cesium bismuth mercury bromide CsBiHgBr6 (P312)
functional: r2SCAN+rVV10
hole effective mass in the ab plane: 23 mₑ
m_h* along c: 18 mₑ

Y-Ag-Sn compound Y2AgSn (Fm-3m)
functional: TPSS
density of electronic states g(E) within roughly 0.2 eV on either side of the Fermi level: 0.961 states/eV per atom
average Fermi velocity: 2.315 10⁵ m/s

ordered Ga0.5Al0.5P0.5As0.5 (R3m), uniaxial strain ∥ [0001]: -1%
functional: HSE06
theoretical bandgap energy: 2.06 eV

Ga2In5As2Sb5 (R3m)
functional: MACE-MPA-0 (machine-learned potential)
mean atomic volume: 32.5 Å³/atom

Ba6HfO8 (Fm-3m)
functional: HSE06
theoretical bandgap energy: 3.83 eV

barium gold antimonide Ba2Au7Sb (P-4m2)
functional: r2SCAN
number of 5p electrons per antimony atom in filled states: 3.8
centre of gravity of the occupied Sb 5p states with respect to the Fermi energy: -3.19 eV

ferric arsenate (Pmn21)
functional: HSE06
magnitude of the largest Fe magnetic moment within atomic spheres: 4.04 μ_B
observed: FeAsO4 (P21/c): ordered moment 4.01 μB (for Fe, 4.2 K, time-of-flight neutron powder diffraction)

silver bismuth sulfide Ag3BiS4 (I-42m)
functional: LDA
ΔH_f: -0.10 eV atom⁻¹

BiMnGeO5 (C2/c)
functional: r2SCAN+U
splitting between the top valence band and the next same-spin band: 0.00 eV

wollastonite (calcium metasilicate) (P-1)
functional: diffusion Monte Carlo on cohesion (with LDA's fixed nodes, against r2SCAN)
ΔE_coh (DMC − DFT): -0.02 eV atom⁻¹

La-Pt-Ga compound La2Pt3Ga2 (Cmcm)
functional: r2SCAN
maximum ρλ over the transport axes: 35.8 ×10⁻¹⁶ Ω m²

GaAl2PAs2 (P3m1), under 4 GPa
functional: LDA
mean atomic volume: 20.6 Å³/atom

ordered Ba0.5Sr0.5RuO4 (R-3)
functional: r2SCAN
second-order elastic constant C15: -1.8 GPa

copper(II) hexafluoroarsenate (P-1)
functional: r2SCAN+U+rVV10
ΔH_f: -2.20 eV atom⁻¹

hafnium vanadium boride HfVB2 (Amm2)
functional: r2SCAN
electric field gradient (EFG) V_zz at hafnium nuclei: 4.80 ×10²¹ V/m²
(V_xx − V_yy)/V_zz at the Hf site: 0.12
absolute value of eQV_zz/h at the hafnium nucleus: 391 MHz
highest Hf NQR frequency: 83.7 MHz
electric field gradient (EFG) V_zz at vanadium nuclei: 1.28 ×10²¹ V/m²
(V_xx − V_yy)/V_zz at the V site: 0.65

Ga2AlN2P (P3m1)
functional: r2SCAN
remark: doubtful
ρ(300 K): 36.6 micro-ohm cm

ordered In0.5Al0.5Se (I4/mcm)
functional: r2SCAN
density of electronic states g(E) within roughly 0.4 eV on either side of the Fermi level: 0.108 states/eV per atom
highest Gamma-point phonon wavenumber of the calculated cell: 436.8 cm⁻¹

Pt-Al compound PtAl (Pmmn)
functional: PET-OMat-S (machine-learned potential)
mean atomic volume: 15.2 Å³/atom

Li2MgGa (F-43m)
functional: r2SCAN
mean atomic volume: 17.1 Å³/atom

Ca2Ir5SnSi2 (P4/mbm)
functional: r2SCAN
average Bader volume per Ca atom: 11.5 Å3
average Bader volume per Ir atom: 21.7 Å3
average Bader volume per Sn atom: 17.0 Å3
average Bader volume per Si atom: 8.6 Å3

cesium lithium scandium chloride Cs3LiSc2Cl9 (P-3m1)
functional: r2SCAN+rVV10
site-projected magnetic moment of Sc: 0.33 μ_B

Sr-Ca-Pd-Bi compound Sr2CaPd3Bi4 (P-4m2)
functional: r2SCAN+rVV10
reflectance dip wavelength: 610 nm
minimum reflectance of the dip: 35 %

silver palladium tin fluoride Ag2PdSnF8 (P-1)
functional: r2SCAN + spin-orbit coupling
remark: The undoped crystal's own electrons and holes change the coefficient by 10 μV/K or more up to 10¹⁸ per cm³ at 900 K, and the second set's often at heavier doping and lower temperature too. Those values hang on the gap, and on giving electrons and holes the same relaxation time. r2SCAN usually makes a gap too narrow. HSE06 gives these bands a gap of 2.94 eV; The holes are so heavy that they may hop rather than move in bands, which the calculation assumes
relaxation-time-normalized electrical conductivity of the undoped crystal at 600 K: 5.4e-05 ×10¹⁸ per Ω m s
relaxation-time-normalized electrical conductivity of the undoped crystal at 900 K: 0.0047 ×10¹⁸ per Ω m s

holmium oxychloride (P4/nmm), electron carriers
functional: HSE06
thermopower S with 1e+18 carriers/cm³ at 900 K: -668 uV/K
thermopower S with 1e+19 carriers/cm³ at 900 K: -471 uV/K
thermopower S with 1e+20 carriers/cm³ at 900 K: -282 uV/K
thermopower S with 1e+21 carriers/cm³ at 900 K: -152 uV/K

YScO3 (Ibca), Cl on O's site, site 16f at 0.12 0.11 0.16
functional: HSE06
ZPL for capture of a valence-band hole (initial charge state 0): 4.84 eV
Franck-Condon shift d_FC for capture of a hole by a center of charge 0: 1.10 eV
mean phonon energy E_ph for capture of a hole by the 0 charge state: 57 meV
S (Huang–Rhys, lower bound) for h⁺ capture at q = 0: 19.4
classical NMP hole-capture barrier (initial charge state 0): 3.17 eV
free-to-bound emission peak (radiative hole capture, initial q = 0): 3.74 eV

Ni-Pt-Ag compound Ni2Pt3Ag (P4/mmm)
functional: r2SCAN
reflectance at a wavelength of 450 nm: 64 %
reflectance at a wavelength of 550 nm: 66 %
reflectance at a wavelength of 633 nm: 68 %
reflectance at a wavelength of 650 nm: 68 %

Y2Zn5Ga3 (P-4m2)
functional: r2SCAN
second-order elastic constant C11: 141 GPa
second-order elastic constant C12: 41.8 GPa
second-order elastic constant C13: 71.2 GPa
second-order elastic constant C33: 125 GPa
second-order elastic constant C44: 48.6 GPa
second-order elastic constant C66: 44.6 GPa

rubidium lead bromide (R-3c)
functional: DD-RSH-CAM
theoretical bandgap energy: 3.64 eV

Cs2N2S (C2/c)
functional: r2SCAN+rVV10
valence-band separation E_v1 − E_v2: 0.00 eV

cesium arsenide (P63cm)
functional: rev-vdW-DF2
ΔH_f: -0.35 eV atom⁻¹

spinel CuInSnS4(110) slab (Imma)
functional: r2SCAN
surface ionization potential: 5.70 eV

molybdenum chromium phosphide MoCrP (P-62m)
functional: r2SCAN
maximum spin moment within an atomic sphere: 2.10 μ_B